manganese scandium aluminum sulfide MnScAlS4 (space group Imma, #74) / DFT (r2SCAN) / mean on site force constant (Mn): 69 N/m / mean on site force constant (Sc): 136 N/m / mean on site force constant (Al): 171 N/m / mean on site force constant (S): 127 N/m
CeMgTl intermetallic (space group P-62m, #189) / DFT (r2SCAN) / states at the Fermi level per eV per atom of its element (Ce 5d): 0.081 / states at the Fermi level per eV per atom of its element (Ce 4f): 0.045 / states at the Fermi level per eV per atom of its element (Tl 6s): 0.00 / states at the Fermi level per eV per atom of its element (Tl 6p): 0.053
non-crystalline Sb47Se33Te20 / r²SCAN with HSE06's shift (remark: a learned potential made the glass) / refractive index at 1550 nm: 4.492
silver gold indium oxide AgAuIn2O4 (space group P-6m2, #187), indium on the silver site, Δμ from equilibrium with the host's decomposition products / r²SCAN with HSE06 band edges (remark: further charges may be stable) / formation energy with Fermi level in mid gap: 3.41 eV
Mn0.5Fe0.5Sn2 (space group I4/mcm), random alloy / DFT (r2SCAN) / formation energy: 0.1 eV/atom
R-niobium pentoxide, tantalum incorporated on the niobium sublattice / r²SCAN with HSE06 band edges / unpaired electrons (charge +3): 1 / unpaired electrons (charge +2): 0.00 / unpaired electrons (charge 0): 0.00
Rb2SnBr2Cl2 (space group I4/mmm) / r²SCAN+rVV10 / energy above hull: 54 meV/atom / cohesive energy: 3.18 eV/atom / density: 3.37 g/cm³ / formation energy with spin-orbit coupling: -1.645 eV/atom
strontium zinc oxide (space group R-3m, #166), under an applied pressure of 6 GPa / hybrid DFT (HSE06) / volume: 17 Å³/atom; vs experimental value: SrZnO2 (Pnma) at ambient pressure: volume 13.90 Å³/atom (diffraction)
titanium vanadium nitride TiVN2 (space group R-3m, #166), double counting: following, bands: r2scan, kelvin: 600 / r²SCAN+DMFT at 600 K / magnetic ions' share of the states at the poorer edge of the gap by DMFT, taken as 0 if there is no gap or a wide band sets it: 0.00 %
europium lutetium copper sulfide EuLuCuS3 (space group Cmcm, #63) / r²SCAN+U / mean field temperature: 14 K / Curie Weiss temperature: 14 K / magnon bandwidth: 1.8 meV / exchange stiffness: 0.06 pJ/m
wurtzite BeO (space group P63mc), vacancy of O next to a vacancy of O / hybrid DFT (HSE06) / net spin moment (charge +2): 0 μB / net spin moment (charge +1): 1 μB / net spin moment (charge 0): 0 μB / net spin moment (charge -1): 1 μB / net spin moment (charge -2): 0 μB
cobalt aluminum gallium silicide Co6AlGaSi4 (space group P6/mmm, #191) / hybrid DFT (HSE06) (remark: doubtful) / net magnetic moment: 0.2 μB/atom
HfMoSi (space group Pnma) / DFT (r2SCAN) / vibrational free energy (50 K): 42 meV/atom / vibrational free energy (100 K): 40 meV/atom / vibrational free energy (200 K): 26 meV/atom / vibrational free energy (298 K): 3 meV/atom / vibrational free energy (600 K): -110 meV/atom / vibrational free energy (1000 K): -318 meV/atom
film of Cr on CdTe (001) / DFT (r2SCAN) / interface energy: 1.80 J/m²
Nb2RhAu (space group P4/mmm) / DFT (r2SCAN) / nearest neighbours (Nb–Rh): 2.77 Å / nearest neighbours (Au–Au): 2.83 Å
C12H16AuS8 (space group P1) / r²SCAN+rVV10 / mean Bader charge (Au): 0.38 e / mean Bader charge (C): -0.13 e / mean Bader charge (H): 0.04 e / mean Bader charge (S): 0.06 e